DFT results

Calculations on NaCl-type MgSe with DFT-PBEsol yield a mean linear thermal expansion coefficient at 300 K of 16.76 10⁻⁶/K, a mean Grüneisen parameter at 300 K of 1.706, a heat capacity at constant pressure at 300 K of 48.24 J/(mol K) and an entropy at 298.15 K of 66.22 J/(mol K). As measured, it has a heat capacity of 47.98 J/(mol K) (rock salt, 298 K) and a standard entropy of 62.76 J/(mol K) (rock salt, 298 K). With a learned potential, quasi-harmonic to first order, at constant pressure, on a structure that the potential relaxed and DFT didn't, we obtain for hexagonal Hf<sub>2</sub>Zr<sub>3</sub>Ir<sub>3</sub>N (hafnium zirconium iridium nitride) (P6<sub>3</sub>/mcm) a heat capacity at constant pressure at 300 K by a learned potential of 211.5 J/(mol K). Calculations on tetragonal Ge<sub>3</sub>Si (P-4m2) with PET-OMAD-S (machine-learned potential) yield a lowest optical phonon at the zone centre (negative if imaginary) of 83.62 cm⁻¹, a mean linear thermal expansion coefficient at 300 K of 4.269 10⁻⁶/K, a thermal expansion coefficient across the c axis at 300 K of 1.507 10⁻⁶/K, a thermal expansion coefficient along the c axis at 300 K of 9.792 10⁻⁶/K, a mean Grüneisen parameter at 300 K of 0.529 and a heat capacity at constant pressure at 300 K of 89.88 J/(mol K). With PBEsol with the coupling to phonons, we obtain for LaMg3 (Fm-3m) a Sommerfeld coefficient γ of 6.45 mJ/(mol K²). Experimentally, it has a Sommerfeld coefficient of 3.7 mJ/(mol K²) (specific heat). With r2SCAN, harmonic, we obtain for cubic Li<sub>2</sub>O (lithium oxide) (Fm-3m) a vibrational entropy at 298 K by r2SCAN of 35.7 J/(mol K), a lowest phonon among the waves that double the cell (negative if imaginary) by r2SCAN of 247 cm⁻¹, a highest phonon at Γ without the LO shift by r2SCAN of 546 cm⁻¹, a mean phonon frequency by r2SCAN of 445 cm⁻¹, a zero-point energy by r2SCAN of 82.8 meV per atom and a most imaginary phonon (negative, or 0 if there is none) by r2SCAN of 0 cm⁻¹. In experiments on it, the standard entropy is 9.056 cal/(mol K) (fluorite, 298 K) and the highest zone-centre phonon is 520 cm⁻¹ (antifluorite, powder, Raman spectroscopy). With r2SCAN, quasi-harmonic to first order, at constant pressure, we obtain for hexagonal LiNbTe<sub>2</sub> (lithium niobium telluride) (P6<sub>3</sub>/mmc) a heat capacity at constant pressure at 300 K by r2SCAN of 96.0 J/(mol K). With DFT-PBEsol, we obtain for rhombohedral YTlS<sub>2</sub> (yttrium thallium sulfide) (R-3m) a lowest optical phonon at the zone centre (negative if imaginary) of 50.80 cm⁻¹, a mean linear thermal expansion coefficient at 300 K of 16.94 10⁻⁶/K, a thermal expansion coefficient across the c axis at 300 K of 12.50 10⁻⁶/K, a thermal expansion coefficient along the c axis at 300 K of 25.83 10⁻⁶/K, a mean Grüneisen parameter at 300 K of 1.670 and a heat capacity at constant pressure at 300 K of 96.80 J/(mol K). Calculations on WZ InP with PET-OMAD-S (machine-learned potential) yield a lowest optical phonon at the zone centre (negative if imaginary) of 53.44 cm⁻¹, a mean linear thermal expansion coefficient at 300 K of 4.781 10⁻⁶/K, a thermal expansion coefficient across the c axis at 300 K of 3.708 10⁻⁶/K, a thermal expansion coefficient along the c axis at 300 K of 6.926 10⁻⁶/K, a mean Grüneisen parameter at 300 K of 0.611 and a heat capacity at constant pressure at 300 K of 45.40 J/(mol K). Experiment gives InP (F-43m) a linear thermal expansion coefficient of 4.5 10⁻⁶/K (300 K), a linear thermal expansion coefficient of 4.6 10⁻⁶/K (300 K) and a Grüneisen parameter of 0.6 (high-temperature value, thermal expansion). Experiment gives InP (cubic, F-43m) a linear thermal expansion coefficient of 4.75 10⁻⁶/K (single crystal, 300 K). Experiment gives InP (zincblende, F-43m) a heat capacity of 45.2 J/(mol K) (300 K, labelled c_v). Calculations on rhombohedral GeTe with PET-OMAD-S (machine-learned potential) yield a lowest optical phonon at the zone centre (negative if imaginary) of 76.51 cm⁻¹, a mean linear thermal expansion coefficient at 300 K of 11.94 10⁻⁶/K, a thermal expansion coefficient across the c axis at 300 K of 18.96 10⁻⁶/K, a thermal expansion coefficient along the c axis at 300 K of -2.116 10⁻⁶/K, a mean Grüneisen parameter at 300 K of 0.895 and a heat capacity at constant pressure at 300 K of 49.22 J/(mol K). In the lab, it shows a linear thermal expansion coefficient of 23 10⁻⁶/K (298 K) and a heat capacity of 52.51 J/(mol K) (298 K). With DFT (LDA), we obtain for rock-salt AgCl (Fm-3m) a mean linear thermal expansion coefficient at 300 K of 20.66 10⁻⁶/K, a mean Grüneisen parameter at 300 K of 2.066, a heat capacity at constant pressure at 300 K of 50.32 J/(mol K) and an entropy at 298.15 K of 90.86 J/(mol K). Measurements on it find a linear thermal expansion coefficient of 31 10⁻⁶/K (face centered cubic), a Grüneisen parameter of 2.081 (rock salt, 293 K), a heat capacity of 50.79 J/(mol K) (298 K) and a standard entropy of 96.2 J/(mol K) (chlorargyrite, 298.15 K). With DFT-PBEsol, we obtain for cubic GaB<sub>3</sub>P<sub>4</sub> (P-43m) a mean linear thermal expansion coefficient at 300 K of 3.711 10⁻⁶/K, a mean Grüneisen parameter at 300 K of 0.731, a heat capacity at constant pressure at 300 K of 138.32 J/(mol K) and an entropy at 298.15 K of 113.52 J/(mol K). With r2SCAN, quasi-harmonic to first order, at constant pressure, with the electrons' part, if any, we obtain for tetragonal Cu<sub>2</sub>BeSiS<sub>4</sub> (I-42m) a heat capacity at constant pressure at 300 K by r2SCAN of 169.6 J/(mol K). Calculations on trigonal CaAl<sub>2</sub>Si<sub>2</sub>O<sub>8</sub> (P321) (element: Ca) with a learned potential, harmonic, on a structure that the potential relaxed and DFT didn't yield a ratio of the lowest phonon gap's upper edge to its lower (1 if there is no gap) by a learned potential of 1.05, a zero-point energy by a learned potential of 94.4 meV per atom, a vibrational entropy at 298 K by a learned potential of 188 J/(mol K), a mean frequency of Ca's vibrations by a learned potential of 191 cm⁻¹ and a root-mean-square displacement of Ca along one axis at 298 K by a learned potential of 0.086 Å. When CaAl2Si2O8 (P-1) is measured, the standard entropy is 199.3 J/(mol K) (298 K). With PET-OMAD-S (machine-learned potential), we obtain for hexagonal intermetallic Mg<sub>5</sub>Cd (P-62m) a mean linear thermal expansion coefficient at 300 K of 26.18 10⁻⁶/K, a mean Grüneisen parameter at 300 K of 1.686, a heat capacity at constant pressure at 300 K of 147.24 J/(mol K) and an entropy at 298.15 K of 206.34 J/(mol K). Calculations on orthorhombic LiAgTe (lithium silver telluride) (Pnma) (temperature: 600) with self-consistent phonons (a learned potential corrected by r2SCAN, on DFT's structure as the potential relaxed it when warm) yield a lowest static frequency in the superlattice at 600 K by SCPH in a potential corrected to r2SCAN of 16 cm⁻¹, a static frequency of the softest mode that doubles the cell at 600 K by SCPH in a potential corrected to r2SCAN of 16 cm⁻¹, a static frequency of the lowest optical mode at Γ at 600 K by SCPH in a potential corrected to r2SCAN of 17 cm⁻¹, an anharmonicity σ at 600 K by SCPH in a potential corrected to r2SCAN of 0.59, a vibrational free energy at 600 K by SCPH in a potential corrected to r2SCAN of -219.9 meV per atom and a vibrational entropy at 600 K by SCPH in a potential corrected to r2SCAN of 178.8 J/(mol K). With r2SCAN+rVV10, harmonic, we obtain for tetragonal Bi<sub>2</sub>AcO<sub>4</sub>Cl (P4/mmm) a ratio of the lowest phonon gap's upper edge to its lower (1 if there is no gap) by r2SCAN of 1, a zero-point energy by r2SCAN of 43.9 meV per atom, a vibrational entropy at 298 K by r2SCAN of 236.0 J/(mol K) and a harmonic heat capacity at 298 K by r2SCAN of 174.4 J/(mol K).